Calculated properties

Compound; Space group; Theory; Result; measured
InCd₂LiTe₄; No. 121; r²SCAN+rVV10, averaged at 300 K; avg. m_h* 0.66 m_0; -
PtGeTe; No. 29; r²SCAN+D4, averaged at 300 K; avg. m_h* 0.23 m_0; -
NaCuO2; C2/m; r²SCAN, averaged at 300 K; avg. m_h* 3.111 m_0; -
Ca₃Sb₅AsO₁₈; No. 150; r²SCAN, averaged at 300 K; avg. m_h* 13.07 m_0; -
PbLi₂GeS₄; No. 121; r²SCAN+rVV10, averaged at 300 K; avg. m_h* 0.62 m_0; -
NiHgBr₄; No. 166; r²SCAN+rVV10, averaged at 300 K; avg. m_h* 1.86 m_0; -
Mg₂P₂Se₆; No. 148; a calculation of effective masses (r²SCAN on HSE06+D3's structure, without spin-orbit coupling); "avg. m_h* 0.97 m_0; electron density-of-states effective mass 2.89 m_0; electron effective mass in the lightest direction 0.43 m_0; effective electron mass m_n* in the direction of largest mass 47.61 m_0; energy separation to the next conduction band at the CBM 0.23 eV; valence-band DOS effective mass 4.01 m_0"; -
Th₃Ba₃Sb₂As₄; No. 164; r²SCAN+rVV10, averaged at 300 K; avg. m_h* 0.75 m_0; -
BiI₂Br; No. 62; r²SCAN+D4, averaged at 300 K; avg. m_h* 1.78 m_0; -
FeP4; C2221; r²SCAN, averaged at 300 K; avg. m_h* 0.962 m_0; -
Bi₂Mg₂Ca; No. 164; r²SCAN+rVV10, averaged at 300 K; avg. m_h* 0.28 m_0; hole mass = 0.46 m_e (single crystal, density-of-states mass from room-temperature Seebeck and Hall data)
InGa2AsP2; Imm2; r²SCAN+rVV10, averaged at 300 K; avg. m_h* 0.29 m_0; -
NaMnCl3; R-3; r²SCAN+U+rVV10, averaged at 300 K; avg. m_h* 6.72 m_0; -
MoCu₂Se₄; No. 121; r²SCAN, averaged at 300 K; avg. m_h* 0.94 m_0; -
ordered SiI₀.₅Br₀.₅; No. 156; r²SCAN+D4, averaged at 300 K; avg. m_h* 1.05 m_0; -
Zn₆SiO₈; No. 8; a calculation of effective masses (r²SCAN on HSE06's structure, without spin-orbit coupling); "avg. m_h* 2.02 m_0; electron density-of-states effective mass 0.28 m_0; electron effective mass in the lightest direction 0.28 m_0; effective electron mass m_n* in the direction of largest mass 0.31 m_0; energy separation to the next conduction band at the CBM 3.89 eV; valence-band DOS effective mass 4.25 m_0"; -
BiAcOS₂; No. 12; r²SCAN, averaged at 300 K; avg. m_h* 2.49 m_0; -
AgCuNa₄Sb₂; No. 38; r²SCAN+rVV10, averaged at 300 K; avg. m_h* 0.56 m_0; -
SnCdTeO₆; No. 149; a calculation of effective masses (r²SCAN on HSE06's structure, without spin-orbit coupling); "avg. m_h* 4.34 m_0; electron density-of-states effective mass 0.27 m_0; electron effective mass in the lightest direction 0.27 m_0; effective electron mass m_n* in the direction of largest mass 0.31 m_0; energy separation to the next conduction band at the CBM 4.38 eV; valence-band DOS effective mass 8.06 m_0"; -
scheelite-type calcium molybdenum oxide; No. 88; r²SCAN, averaged at 300 K; avg. m_h* 3.10 m_0; -
PbSb₂S₄; No. 166; r²SCAN, averaged at 300 K; avg. m_h* 0.58 m_0; -
rhombohedral bismuth(III) iodide; -; a calculation of effective masses (r²SCAN on HSE06+D3's structure, without spin-orbit coupling); "avg. m_h* 1.48 m_0; electron density-of-states effective mass 1.63 m_0; electron effective mass in the lightest direction 0.57 m_0; effective electron mass m_n* in the direction of largest mass 2.02 m_0; energy separation to the next conduction band at the CBM 0.25 eV; valence-band DOS effective mass 5.09 m_0"; -
Mn₃SmSb₃; No. 63; r²SCAN, averaged at 300 K; avg. m_h* 0.74 m_0; -
BiCl₃ (bismuth(III) chloride); No. 167; r²SCAN+D4, averaged at 300 K; avg. m_h* 0.44 m_0; -
Na2SrSbH; P42/mmc; r²SCAN+rVV10, averaged at 300 K; avg. m_h* 0.41 m_0; -
Ba7HfSn6O21; R-3; a calculation of effective masses (r²SCAN on HSE06's structure, without spin-orbit coupling); "avg. m_h* 2.03 m_0; electron density-of-states effective mass 0.27 m_0; electron effective mass in the lightest direction 0.27 m_0; effective electron mass m_n* in the direction of largest mass 0.27 m_0; energy separation to the next conduction band at the CBM 3.06 eV; valence-band DOS effective mass 6.50 m_0"; -
AgI; Fm-3m; r²SCAN+rVV10, averaged at 300 K; avg. m_h* 0.50 m_0; -
Ac₂CCl₂; No. 166; r²SCAN+rVV10, averaged at 300 K; avg. m_h* 2.11 m_0; -
Mg2GeO4; Imma; r²SCAN, averaged at 300 K; avg. m_h* 4.06 m_0; -
AgHgGaSe3; C2221; r²SCAN+rVV10, averaged at 300 K; avg. m_h* 1.35 m_0; -
Ca₂NBr (calcium nitride bromide); No. 166; r²SCAN+rVV10, averaged at 300 K; avg. m_h* 5.69 m_0; -
TcAlGe; C2/m; r²SCAN, averaged at 300 K; avg. m_h* 0.58 m_0; -